First-principles data

With hybrid DFT (HSE06), we obtain for hexagonal magnesium diboride a lattice constant a of 3.075 Å and a lattice constant c of 3.479 Å. Measurements on it find a = 3.086, c = 3.523 Å (AlB2-type hexagonal, x-ray powder diffraction).
With hybrid DFT (HSE06), we obtain for the Sn_Ge[0] defect (site 1 of 4) in SnGe₇ [P4̄m2] (32-atom cell, Sn-rich) (remark: doubtful: it includes the strain energy of another functional's geometry) a formation energy of 0.20 eV.
Calculations on Zn₂Si₂P₃Sb [C2] (on the lattice of Cd2Si2P3Sb) with r²SCAN0 yield a theoretical smallest direct gap of 2.202 eV.
Calculations on BaScCr₂O₈ [P3̄m1] with r²SCAN+U yield a magnetisation of 0.061 T and a spin polarisation at Fermi level of 100 %.
With DFT-PBEsol, we obtain for KSbO₂ [C2/c] a volume of 18.6 Å³/atom.
With r²SCAN+U, we obtain for AgCrF₆ [P1̄] (at 300 K) a lattice thermal conductivity of 3.1 W/(m K), an isotopically pure lattice thermal conductivity of 3.1 W/(m K), a lattice thermal conductivity in 100 nm grains of 2.5 W/(m K), a lattice thermal diffusivity of 1.2 mm²/s, an isochoric heat capacity of 2.65 MJ/(m³ K) and a heat capacity weighted anharmonic linewidth percent of frequency of 3.8.
With DFT (r2SCAN), we obtain for Fe2Ni5Si [Pbam] a mean Bader charge (Fe) of 0.51 e, a mean Bader charge (Ni) of -0.24 e and a mean Bader charge (Si) of 0.20 e.
With r²SCAN+rVV10, we obtain for Na₂TlYBr₆ [R3] a formation energy of -1.75 eV/atom.